First-principles data

According to PBEsol, antifluorite Li2S (Fm-3m) has a softest optical mode frequency at q = 0 (negative if unstable) of 335.1 1/cm.

According to PBEsol, GaAlAs2 (P3m1) (under uniaxial strain of +2.4% in the [0001] direction) has a softest optical mode frequency at q = 0 (negative if unstable) of 63.54 1/cm, a direction-averaged lattice contribution to the thermal conductivity at 300 K of 30.95 W/m·K, a κ_ph(300 K) perpendicular to the c axis of 33.50 W/m·K, a c-axis phonon thermal conductivity κ_ph at T = 300 K of 25.85 W/m·K and a mean κ_lat of the monoisotopic crystal at T = 300 K of 31.38 W/m·K. In experiments on unstrained Al0.5Ga0.5As (alloy, F-43m), the thermal conductivity is 11 W/(m K) (alloy).

At the r2SCAN+rVV10 level, NbSiB (Cmcm) shows a net magnetization of 0.0 μ_B/atom.

According to VASP (PBEsol with hybrid band edges), a crystal of CuInSe2 grown at anion share 1, copper share 0.8 and a temperature of 600 °C, with cadmium doping of 10^18 per cm³ has a log₁₀(p/cm⁻³) of 17.07, a log10 of the compensating charge concentration in cm⁻³ of 20.41 and a supersaturation expressed as a chemical potential difference of -0.637 eV.

At the r²SCAN level, SnGeI4 (P2/m) shows an electron band mass of 0.35 m_0.

At the r2SCAN+D3(BJ) level, a 2D sheet of W2MoS4Se2 (Cm) (2 monolayers) shows a cleavage energy of 0.5 J m⁻².

According to r²SCAN, Mn3Ni3SbAs2 (P-62m) (remark: the magnetic order is undecided) has a max. atomic moment of 3.95 μ_B, a spontaneous magnetization of 1.04 T, a Fermi-level spin polarization magnitude of 30 % and a ferromagnetic stabilization energy relative to the lowest competing magnetic order of 2 meV per magnetic atom.

According to r2SCAN+U+rVV10, Mn4NBr5 (P31m) has a density of 4.14 g/cm³ and an energy above the convex hull of competing phases of 82 meV/atom.

According to LDA, MoB (P-6m2) has a formation enthalpy of 0.0 eV atom⁻¹. When MoB (I41/amd) is measured, the formation enthalpy is -103.9 kJ/mol, or -0.5384 eV/atom (powder, 298 K).

At the PET-OMAD-S (machine-learned potential) level, Al3BP4 (P-43m) shows a Hill shear modulus of 51.31 GPa, a Hill Young's modulus E_H of 130.8 GPa, a maximum phonon frequency at Γ (simulation cell) of 571.0 1/cm, a ΔE_mix vs. F-43m BP and F-43m AlP of 151.0 meV/atom, a Hill-averaged Poisson ratio of 0.274 and an empirical Vickers hardness estimate of 7.748 GPa.

According to HSE06, Lu2CCl2 (P3m1) has a calculated electronic band gap of 1.8 eV.

According to r²SCAN, SrSi2 (P4_332) has an atomic volume of 23 Å^3/atom. As measured, it has a volume of 23.26 Å³/atom (diffraction).

According to PET-OMat-S (machine-learned potential), InBN2 (P-4m2) has a softest optical mode frequency at q = 0 (negative if unstable) of 239.9 1/cm.

According to r²SCAN, LiB2C2 (Pbcn) has a density of 1.92 g/cm³, an energy above the convex hull of competing phases of 227 meV/atom, an E_coh per atom of 5.91 eV atom⁻¹ and a D(E_F) of 0.26 per eV per atom.

At the r2SCAN+rVV10 level, POBrF2 (Pnma) shows a density of 2.95 g/cm³, an energy above the convex hull of competing phases of 22 meV/atom and an E_coh per atom of 3.98 eV atom⁻¹.

At the PET-MAD-S 1.6+D3(BJ) (machine-learned potential) level, fluorite CaF2 shows a direction-averaged lattice contribution to the thermal conductivity at 300 K of 9.544 W/m·K and a mean κ_lat of the monoisotopic crystal at T = 300 K of 9.591 W/m·K. In experiments on it, the thermal conductivity is 9.7 W/(m K) (295 K, two-strip method).